First-principles data

* Pt$_{8}$NiLa$_{2}$Ca (#166): r2SCAN magnetisation 0.050 T, spin polarisation at Fermi level -14 %
* SnHfNa$_{2}$S$_{4}$ (#10): r2SCAN energy above hull 65 meV/atom, cohesive energy 4.30 eV/atom, density 4.46 g/cm³, formation energy with spin-orbit coupling -1.342 eV/atom
* alpha-bismuth trioxide: LDA formation energy -1.46 eV/atom; vs measured: formation enthalpy = -577 kJ/mol (298 K)
* SnLiCsCl$_{6}$ (#149): r2SCAN+rVV10 energy above hull 58 meV/atom, cohesive energy 3.23 eV/atom, density 2.78 g/cm³, formation energy with spin-orbit coupling -1.705 eV/atom
* BaO$_{3}$ (#41): GW (G0W0 from r2SCAN) calculated least direct gap 5.63 eV, quasiparticle weight at valence top 0.77, quasiparticle weight at conduction bottom 0.82, calculated band gap with spin-orbit coupling 5.63 eV, calculated least direct gap with spin-orbit coupling 5.63 eV
* ReBa$_{3}$O$_{5}$Cl$_{2}$ (#63): r2SCAN electrons per atom (filled shells, Cl 3p) 5.7, band centre from the valence band top (filled shells, Cl 3p) -4.39 eV
* barium tetrafluoroborate (Ba(BF$_{4}$)$_{2}$) (#166): r2SCAN field gradient Vzz (Ba) -5.32 ×10²¹ V/m², field gradient's asymmetry (Ba) 0.00, quadrupole coupling size (Ba) 30.3 MHz, highest NQR line (Ba) 15.2 MHz, field gradient Vzz (B) -0.163 ×10²¹ V/m², field gradient's asymmetry (B) 0.00
* In$_{3}$La (#221): r2SCAN unscreened plasma energy of free electrons 5.83 eV, lowest plasmon 11.81 eV, plasmonic quality −ε1/ε2 at 633 nm 0.85, sunlight absorbed by an opaque piece 28 %, daylight through a 10 nm film 22 %, mean interband ε2 from 800 to 2500 nm 36
* CaTaO3 (Imma): LDA formation energy -3.43 eV/atom
* LiAgGaBr5 (C2/c): r2SCAN+rVV10 energy above hull 59 meV/atom, cohesive energy 2.87 eV/atom, density 4.31 g/cm³
* SnCuOS (#129): r2SCAN+rVV10 states at the Fermi level per eV per atom of its element (Cu 3d) 0.47, states at the Fermi level per eV per atom of its element (Sn 5s) 0.031, states at the Fermi level per eV per atom of its element (Sn 5p) 0.023, states at the Fermi level per eV per atom of its element (O 2p) 0.026, states at the Fermi level per eV per atom of its element (S 3p) 0.78
* a-(SiO$_{2}$)$_{0.824}$(Na$_{2}$O)$_{0.176}$: r2SCAN (remark: a learned potential made the glass) static dielectric constant 5.093
* Pb$_{2}$SeBr$_{2}$ (#166), -1.2% uniaxial strain along [1-100]: r2SCAN+rVV10 calculated band gap 1.72 eV
* PbCl2-type thorium(IV) sulfide (#62): MACE-MPA-0 (a learned potential that was trained on PBE), at its own relaxed structure and not DFT's volume 22.4 Å³/atom; vs measured: volume = 22.25 Å³/atom (diffraction)
* half-Heusler MgLiAs: r2SCAN volume 19.6 Å³/atom
* Ti$_{4}$HfS$_{8}$ (#166): r2SCAN states at the Fermi level 0.49 per eV per atom
* Ag$_{3}$PdH (#123): G0W0 from r2SCAN lifetime of electrons at 2 eV by G0W0 12.3 fs, inelastic mean free path of electrons at 2 eV by G0W0 14.7 nm, inelastic mean free path of electrons at 5 eV by G0W0 2.8 nm, lifetime of holes at 2 eV by G0W0 13.0 fs, inelastic mean free path of holes at 2 eV by G0W0 3.7 nm
* Bi$_{2}$SrS$_{4}$ (#166): SG4 (remark: doubtful: it includes the strain energy of another functional's geometry) energy relative to the R3m structure -176.3 meV/atom
* Zn$_{5}$Hg$_{2}$S$_{5}$Se$_{2}$ (#160): SG4 calculated band gap 0.62 eV
* cubic perovskite VPbO$_{3}$: r2SCAN+U interband ε2 (0.5 eV) 3.3, interband ε2 (0.75 eV) 1.0, interband ε2 (1 eV) 0.33, interband ε2 (1.25 eV) 0.11, interband ε2 (1.5 eV) 0.06, interband ε2 (2 eV) 1.7
* Co$_{2}$AsO$_{4}$Cl (#11), at 300 K: r2SCAN+U lattice thermal conductivity 4.1 W/(m K), isotopically pure lattice thermal conductivity 4.1 W/(m K), lattice thermal conductivity in 100 nm grains 2.7 W/(m K), lattice thermal diffusivity 1.8 mm²/s, isochoric heat capacity 2.30 MJ/(m³ K), heat capacity weighted anharmonic linewidth percent of frequency 2.6
* Eu$_{2}$BaI$_{6}$ (#162): r2SCAN+rVV10 energy above hull 57 meV/atom, cohesive energy 3.63 eV/atom, density 4.68 g/cm³, formation energy with spin-orbit coupling -1.858 eV/atom
* CuBaN (#15): HSE06 + SOC undoped conductivity over relaxation time (best conducting, 300 K) 3.8e-05 ×10¹⁸ per Ω m s, undoped conductivity over relaxation time (best conducting, 600 K) 0.023 ×10¹⁸ per Ω m s, undoped conductivity over relaxation time (best conducting, 900 K) 0.25 ×10¹⁸ per Ω m s, undoped conductivity over relaxation time (second, 300 K) 3.2e-05 ×10¹⁸ per Ω m s, undoped conductivity over relaxation time (second, 600 K) 0.020 ×10¹⁸ per Ω m s, undoped conductivity over relaxation time (second, 900 K) 0.22 ×10¹⁸ per Ω m s
* MoCs$_{2}$Br$_{4}$Cl$_{2}$ (#12): r2SCAN+U+rVV10 distance to the next valence band of its spin 0.10 eV
* NbZrSe$_{2}$Te$_{2}$ (#10), V$_{Se}^{0}$ defect, 24-atom cell, from the pure elements: rVV10 formation energy 1.98 eV
* GaAgGeSiP$_{4}$ (#82): r2SCAN calculated band gap 1.10 eV
* Dy2NiMnO6 (P21/c): r2SCAN+U Curie temperature without 4f moments 121 K, mean field temperature without 4f moments 169 K, Curie Weiss temperature without 4f moments 159 K, magnon bandwidth 74 meV, spin wave stiffness 83 meV Å², exchange stiffness 1.5 pJ/m
* Sn$_{2}$Ru$_{3}$Ta$_{2}$ (#160), at 300 K: r2SCAN frequency below which heat is carried in 100 nm grains (50%) 86 cm-1, frequency below which heat is carried in 100 nm grains (90%) 168 cm-1
* amorphous Hf52Al48 oxynitride with 50% N: r2SCAN+rVV10 (remark: a learned potential made the glass) electronic dielectric constant 4.94, static dielectric constant 19.0
* ScAl3 (P63/mmc): r2SCAN phonon-limited resistivity at 300 K 17.0 μΩ cm
* Ni$_{5}$HfSc$_{4}$ (#123): r2SCAN permittivity at 633 nm (ε1) 0.51, permittivity at 633 nm (ε2) 7.2
* AlCaAsO (#186): HSE06 mean electron effective mass 0.30 m_e